DFT results

Compound  Symmetry  System  Method  Result  experiment
HfZrNi6  P63/mmc  -  r²SCAN  energy above the convex hull 5 meV per atom; cohesive energy (E_coh) 5.46 eV atom⁻¹; DOS(E_F) 0.16 per eV per atom; unrenormalised electronic heat capacity coefficient 3.12 mJ/(mol K²); density 10.17 g/cm3; SOC-corrected formation energy -0.469 eV atom⁻¹  -
Nb3CuN  Pm-3m  on the lattice of Nb3AuN  PBEsol+DMFT  electronic specific-heat coefficient γ 13.385 mJ/(mol K²)  -
tetragonal Hf3FeRh2(110) slab  P4/mmm  t_film = 8.8 Å  PBEsol+DMFT  electronic specific-heat coefficient γ 12.078 mJ/(mol K²)  -
cubic Pd3Al  Pm-3m  -  PBEsol+DMFT  electronic specific-heat coefficient γ 6.004 mJ/(mol K²)  -
monoclinic GaNbO4  C2/m  -  r²SCAN  equilibrium volume at 300 K 12.54 Å^3/atom; crystal density (300 K) 5.00 g/cm3; static-lattice bulk modulus 188 GPa; K(T = 0 K) 184 GPa; K(T = 300 K) 182 GPa; isobaric heat capacity at 300 K 112.2 J/(mol K)  GaNbO4 (C2): volume = 12.59 Å³/atom (diffraction)
La2Pt4B  P21/m  -  r²SCAN  energy above the convex hull 16 meV per atom; cohesive energy (E_coh) 6.31 eV atom⁻¹; DOS(E_F) 0.34 per eV per atom; unrenormalised electronic heat capacity coefficient 5.60 mJ/(mol K²); density 12.5 g/cm3; SOC-corrected formation energy -1.022 eV atom⁻¹  -
trigonal CaYbAg2Bi2  P3m1  -  r2SCAN+rVV10  energy above the convex hull 11 meV per atom; cohesive energy (E_coh) 3.28 eV atom⁻¹; DOS(E_F) 0.09 per eV per atom; unrenormalised electronic heat capacity coefficient 1.32 mJ/(mol K²); density 9.09 g/cm3; SOC-corrected formation energy -0.593 eV atom⁻¹  -
orthorhombic Hf2V2CN2  Imm2  cell parameters taken from Hf2Nb2CN2  PBEsol+DMFT  electronic specific-heat coefficient γ 18.676 mJ/(mol K²)  -
cubic Lu3SnC  Pm-3m  -  r2SCAN+rVV10, harmonic, at constant volume  harmonic heat capacity C_V at 298 K (r2SCAN) 113.0 J/(mol K)  -
Mg5Ag6Al  Immm  -  r²SCAN  energy above the convex hull 0.0 meV per atom; cohesive energy (E_coh) 2.64 eV atom⁻¹; DOS(E_F) 0.26 per eV per atom; unrenormalised electronic heat capacity coefficient 7.2 mJ/(mol K²); density 6.25 g/cm3  -
monoclinic Na3Fe2Br8  C2/m  -  r2SCAN+U+rVV10  energy above the convex hull 66 meV per atom; DOS(E_F) 0.41 per eV per atom; unrenormalised electronic heat capacity coefficient 12.6 mJ/(mol K²); density 3.60 g/cm3  -
orthorhombic NbIrCo  Cmcm  -  PBEsol+DMFT  electronic specific-heat coefficient γ 6.648 mJ/(mol K²)  -